Simulation summary

We ran DFT (PBEsol) on Sc3RuPt2 (P4/mmm) and found that its atomic volume is 16.7 A^3/atom.

We ran DFT (r2SCAN) on MoMnCo (Imma) and found that its atomic volume is 12.5 A^3/atom.

We ran hybrid DFT (HSE06) on tetragonal YSi2 and found that its atomic volume is 19.1 A^3/atom. Experiment gives YSi2 (P6/mmm) a volume of 17.71 Å³/atom (diffraction).

We ran rigid-ion Morse (force field) on K2NiF4-type Ca2SiO4 (I4/mmm) (+1% biaxial strain in the (100) plane) and found that its atomic volume is 11.1 A^3/atom. In the lab, unstrained Ca2SiO4 (P21/c) shows a volume of 12.33 Å³/atom (diffraction).